First-principles data

calcite LuBO3 (R-3c), compare: structure by DFT-LDA -> DFT-LDA atomic volume 10.83 Å^3/atom, E_form calculated within the LDA -3.375 eV atom⁻¹; vs lab value: volume 11.31 Å³/atom (diffraction)